Simulation summary

r²SCAN run on ScAgGa4 (Immm, no. 71) finished: DOS at E_F = 0.32 per eV per atom
CAM-B3LYP run on Sr-åkermanite (Sr2MgSi2O7) (P-421m), on the r2SCAN structure finished: computed bandgap energy = 9.50 eV [experiment: optical gap = 7.0 eV (roughly, between 10 K and room temperature, from the excitation spectra of Eu²⁺)]
r²SCAN run on La8GaGe2 (C2/m, no. 12) finished: mean La Bader volume = 29.5 Å³, mean Ga Bader volume = 35.1 Å³, mean Ge Bader volume = 33.3 Å³
PET-OMAD-S (machine-learned potential) run on Cd3Pt4In (I4/mmm, no. 139) finished: elastic stiffness c44 = 63.15 GPa, VRH Poisson's ratio = 0.351, isotropic aggregate V_P = 3.845 km s⁻¹, transverse sound velocity v_t of the polycrystalline aggregate = 1.843 km s⁻¹, elastic Debye temperature θ_D = 241.0 K
r²SCAN run on Nb4VRh5 (P4/mmm) finished: d ln M/d ln V = 2.52, bulk modulus = 235 GPa
r²SCAN run on BaVS3 (Cc, no. 9) finished: average on-site plus induced spin moment μ_s per V = 1 μ_B
r2SCAN+rVV10 run on Ni2Te3 (R-3m, no. 166) finished: N(E_F) with SOC = 0.66 per eV per atom
HSE06+D3(BJ) run on Sn3TeS2Se3 (P3m1, no. 156) finished: cell volume per atom = 24.5 Å³/atom
r2SCAN+rVV10 run on PtP2(100)/Pb2ZrTiO6(110) [perovskite (100)] stack finished: work of separation (WoS) = 1.00 J m⁻², d_min (film–substrate) = 1.64 angstrom, interface dipole Δ = 2.23 eV
HSE06 + SOC run on BeCdSi2As4 (I-4, no. 82), holes finished: Seebeck coefficient S at T = 900 K and doping concentration 1e+18 cm⁻³ = 662 μV/K, Seebeck coefficient S at T = 900 K and doping concentration 1e+19 cm⁻³ = 466 μV/K, Seebeck coefficient S at T = 900 K and doping concentration 1e+20 cm⁻³ = 281 μV/K, Seebeck coefficient S at T = 900 K and doping concentration 1e+21 cm⁻³ = 136 μV/K
r²SCAN run on WReB4 (P-6m2, no. 187) finished: density ρ = 12.31 g/cm3, formation energy with respect to competing phases = 18 meV per atom, crystal binding energy relative to isolated atoms = 7.11 eV/atom, N(E_F) = 0.26 per eV per atom
HSE06 + SOC run on Ag2SnSiTe4 (Fmm2), holes finished: Seebeck coefficient S at T = 300 K and doping concentration 1e+18 cm⁻³ = 495 μV/K, Seebeck coefficient S at T = 300 K and doping concentration 1e+19 cm⁻³ = 300 μV/K, Seebeck coefficient S at T = 300 K and doping concentration 1e+20 cm⁻³ = 131 μV/K, Seebeck coefficient S at T = 300 K and doping concentration 1e+21 cm⁻³ = 48 μV/K
PET-OMAD-S (machine-learned potential) run on pyrite-type SiO2 (Pa-3), at 6 GPa finished: lowest Γ-point phonon frequency excluding acoustic modes (imaginary reported as negative) = 327.7 cm-1
r²SCAN run on Ti3Si0.5As0.5 (P42/n, no. 86), random alloy finished: alloy mixing energy E_mix = -4.6 meV per atom, regular-solution coefficient of the mixing energy = -0.073 eV per shared site, density ρ = 4.95 g/cm3, (V − V_Vegard)/V_Vegard = -0.1 %
PET-MAD-S 1.6+D3(BJ) (machine-learned potential) run on Rb3HCl2 (P-3m1) (remark: without LO-TO splitting) finished: highest Γ-point phonon frequency = 601 cm-1
PBEsol run on AgGeSb (P63mc, no. 186) (remark: without LO-TO splitting) finished: highest Γ-point phonon frequency = 150 cm-1
r2SCAN+rVV10 run on Rb2PtS2 (Immm, no. 71), (011) surface, Rb-terminated, with S beneath finished: scalar surface stress ½ Tr f (positive if tensile) = 0.5 N/m
r2SCAN+rVV10 run on Rb2YGaCl6 (R-3, no. 148) finished: average partial charge on rubidium by Bader partitioning = 0.89 e, average partial charge on yttrium by Bader partitioning = 2.16 e, average partial charge on gallium by Bader partitioning = 0.76 e, average partial charge on chlorine by Bader partitioning = -0.78 e
r²SCAN run on CaGe4O9 (C2, no. 5) finished: vibrational Helmholtz energy A_vib at 50 K = 77 meV per atom, vibrational Helmholtz energy A_vib at 100 K = 76 meV per atom, vibrational Helmholtz energy A_vib at 200 K = 68 meV per atom, vibrational Helmholtz energy A_vib at 298 K = 53 meV per atom, vibrational Helmholtz energy A_vib at 600 K = -26 meV per atom, vibrational Helmholtz energy A_vib at 1000 K = -185 meV per atom
r²SCAN run on La8Ir3 (R-3) finished: DOS at E_F = 1.06 per eV per atom
r²SCAN run on YbPd2 (Fd-3m, no. 227) (remark: doubtful: two programs disagree under PBEsol) finished: cell volume per atom = 18.1 Å³/atom
r2SCAN + SOC run on Fe5Ge (Cmmm) finished: spin-only saturation magnetization μ₀M_s = 2.10 T
r2SCAN+SOC run on Hf4AuGeC2 (P-6m2) finished: electronic DOS in a window of about ±0.2 eV centered on the Fermi energy = 0.418 states/eV per atom
r2SCAN+rVV10 run on Ga2TeS2 (Cc, no. 9) finished: Pugh ratio (K/G) = 1.63, longitudinal wave velocity = 3.72 km s⁻¹, transverse elastic wave velocity v_t = 2.16 km s⁻¹, Debye sound velocity v_D = 2.40 km s⁻¹, T_D = 243 K, minimum lattice thermal conductivity = 0.52 W m⁻¹ K⁻¹